Calculated properties

We ran PBEsol+U on CaY₄Se₇ (space group Cm) and found that its mean electron effective mass is 0.56 electron masses. When C₃₆H₃₀Cl₄O₂P₂Ti (space group P1̄) is calculated with r²SCAN+rVV10, the formation energy is -0.21 eV per atom. When Ba₂AgSb (space group Amm2) is calculated with r²SCAN+rVV10, the calculated band gap with spin-orbit coupling is 0.00 eV. When B2 LaAg is calculated with vdW-DF3-opt2, the lattice constant a is 3.781 Å. Experimentally, it has a = 3.792 Å (1.8 K, neutron diffraction). We ran r²SCAN+U on BiMnCr₂O₈ (space group Cmmm) and found that its formation energy is -1.73 eV per atom. When Sr₂Cu(BO₃)₂ (space group C2/m) (at 300 K) is calculated with r²SCAN, the lattice thermal conductivity (a) is 1.8 W/(m K), the lattice thermal conductivity (b) is 4.7 W/(m K) and the lattice thermal conductivity (c) is 3.4 W/(m K). We ran r²SCAN+rVV10 with HSE06 band edges on P63mc AlN(11-20) on Fm-3m ZrO2(110), fit 3 and found that its valence offset (film less substrate) is 1.38 eV and its conduction offset (film less substrate) is 2.03 eV. We ran r²SCAN on Ba2AgIn4Al3 (space group P-4m2) and found that its volume is 26.7 Å³ per atom. When hole-type charge carriers in AgGa₂AsSe₂ (space group I4̄m2) is calculated with HSE06 with spin–orbit coupling, the highest power factor over relaxation time (with a coefficient of at least 100 microvolt per K, 300 K) is 8.1 ×10¹⁰ W/(m K² s). When Au₂Zn₂Al (space group Pmmn) is calculated with r²SCAN, the states at the Fermi level is 0.30 per eV per atom. When BaAgCdCl6 (space group C2) is calculated with r²SCAN+rVV10, the electron mass (along b) is 6.9 m_e and the electron mass (normal to the bc plane) is 18 m_e. We ran r²SCAN on ZrTiPd2 (space group P21/m) and found that its formation energy is -0.59 eV per atom. We ran r²SCAN on CsRb(BF₄)₂ (space group R3̄m) and found that its electrons per atom (filled shells, Cs 5p) is 6.0, its band centre from the valence band top (filled shells, Cs 5p) is -3.45 eV, its electrons per atom (filled shells, Rb 4p) is 6.0, its band centre from the valence band top (filled shells, Rb 4p) is -5.89 eV, its electrons per atom (filled shells, B 2p) is 0.8 and its band centre from the valence band top (filled shells, B 2p) is -3.88 eV. When KMgCuS₂ (space group P2/c) (at 1.5 GPa) is calculated with r²SCAN, the volume is 22.2 Å³ per atom. When ordered MnS₀.₂₅Te₀.₇₅ (space group R3m) is calculated with PET-OMat-S (machine-learned potential) (remark: not the ground state; without LO-TO splitting), the highest zone-center phonon frequency is 275 cm⁻¹. We ran r²SCAN on NiCu2 (space group P-3m1) and found that its volume is 11.0 Å³ per atom.